Simulation summary

Formula & Symmetry & System & measured & Method & Remark & Result \\
\hline
cubic ZnSe (zinc selenide) & F$\bar{4}$3m & on the lattice of ZnS & unstrained ZnSe (phase not stated): hole mass 0.6 m_e (300 K, zincblende and wurtzite not distinguished) & DFT (PBEsol) & - & directionally averaged hole effective mass (harmonic mean) 0.248 m_e \\
rock-salt nickel(II) oxide & - & - & density 6.809 g/cm³ (bunsenite, X-ray density), cohesive energy 219 kcal/mol & r²SCAN+rVV10 & - & D$_{calc}$ 6.94 g/cm^3; cohesion energy 5.09 eV atom⁻¹ \\
tetragonal Sr$_2$Hg & I4/mmm & - & - & PBEsol with the coupling to phonons & - & Sommerfeld constant γ 6.22 mJ/(mol K²) \\
B2 RuAl & Pm-3m & at 2.5 GPa & RuAl (Pm-3m) at ambient pressure: resistivity 14.3 μΩ cm (polycrystal, 300 K, van der Pauw) & DFT (r2SCAN) & - & bulk resistivity at room temperature 6.6 μΩ·cm \\
rhombohedral Ni$_3$InSnS$_2$ & R$\bar{3}$m & pair: In Sn & - & PET-OMATPES, in a cluster expansion on structures that the potential relaxed and DFT didn't & - & order–disorder transition temperature from an MLIP-based cluster expansion 286 K; temperature of complete disorder from a cluster expansion fitted to a machine-learned potential 2041 K; cluster-expansion antisite content at 1000 K based on a machine-learning force field 39.9 %; chemical ordering energy from a cluster expansion fitted to a machine-learning potential 5 meV atom⁻¹ \\
tetragonal K$_2$BeSiO$_4$ & I$\bar{4}$ & - & - & DFT (r2SCAN) & - & static dielectric constant ε$_0$ 8.1 \\
zinc-blende beryllium sulfide & F$\bar{4}$3m & +3% uniaxial strain along [111], other dimensions held & - & DFT (PBEsol) & - & strain energy 7.439 meV atom⁻¹; tension-positive uniaxial stress 5.813 GPa \\
rhombohedral BaPoO$_3$ & R$\bar{3}$c & - & - & hybrid DFT (HSE06) & - & computed minimum direct band gap 0.19 eV \\
orthorhombic Ba$_2$PdO$_3$ & Immm & - & - & DFT (r2SCAN) & - & D$_{calc}$ 6.78 g/cm^3; E$_{hull}$ (compound itself excluded from the hull) -72 meV atom⁻¹; cohesion energy 4.98 eV atom⁻¹ \\
Cr5Ge3 & I4/mcm & - & - & DFT (r2SCAN) & - & net magnetization 0.00 Bohr magnetons per atom \\
Cu2ZnTiS4 & P-42m & - & - & DFT (r2SCAN) & - & D$_{calc}$ 3.69 g/cm^3; E$_{hull}$ (compound itself excluded from the hull) 34 meV atom⁻¹; cohesion energy 4.13 eV atom⁻¹ \\
triclinic CoCrVO$_7$ & P$\bar{1}$ & - & - & r²SCAN+U & - & E$_{form}$ -1.67 eV atom⁻¹ \\
orthorhombic YPaIr$_2$Ge$_4$ & Immm & - & - & DFT (PBEsol) & - & D$_{calc}$ 11.02 g/cm^3; DOS at the Fermi level 0.46 per eV per atom \\
cubic ZrPtGe & F$\bar{4}$3m & - & ZrPtGe (Pnma): volume 16.91 Å³/atom (295 K, diffraction) & DFT (LDA) & - & average volume per atom 18.8 Å3/atom \\
monoclinic LiScTiO$_4$ & C2 & - & - & DFT (r2SCAN) & - & average volume per atom 10.9 Å3/atom \\
monoclinic Al$_2$SiO$_5$ & P2$_1$ & - & Al2SiO5 (P-1): volume 9.19 Å³/atom (diffraction) & r²SCAN0 & - & average volume per atom 9.0 Å3/atom \\
rhombohedral CdCN$_2$ (cadmium cyanamide) & R$\bar{3}$m & - & - & r²SCAN+D4 & - & D$_{calc}$ 4.85 g/cm^3; E$_{hull}$ (compound itself excluded from the hull) -31 meV atom⁻¹ \\
hexagonal WH (tungsten monohydride) & P6$_3$/mmc & - & - & DFT (r2SCAN) & - & average volume per atom 8.8 Å3/atom \\
triclinic ordered Rb$_{1.25}$Na$_{1.75}$LuF$_6$ & P1 & - & - & DFT (r2SCAN) & - & electronic dielectric constant 2.02; lowest zone-center optical phonon frequency 31 cm^-1; max. Gamma-point phonon frequency (incl. LO/TO splitting) 524 cm^-1 \\
tetragonal CaCu$_2$P$_2$ & I4/mmm & - & - & DFT (r2SCAN) & - & net magnetization 0.00 Bohr magnetons per atom \\
monoclinic K$_2$Ti$_2$O$_3$S$_2$ & C2/m & - & - & r²SCAN+rVV10 & - & net magnetization 0.00 Bohr magnetons per atom \\
LaCu2Ga2 & I4/mmm & - & - & DFT (PBEsol) & - & E$_{form}$ -0.44 eV atom⁻¹ \\
orthorhombic FeTeSe & Pmn2$_1$ & (100) surface, 9.4 Å film & - & DFT (PBE) & doubtful & work function Φ 4.86 eV \\
LiBi4Sb4InTe14 & P2/m & - & - & MACE-MPA-0+D3(BJ) (machine-learned potential) & - & incompressibility 39 GPa \\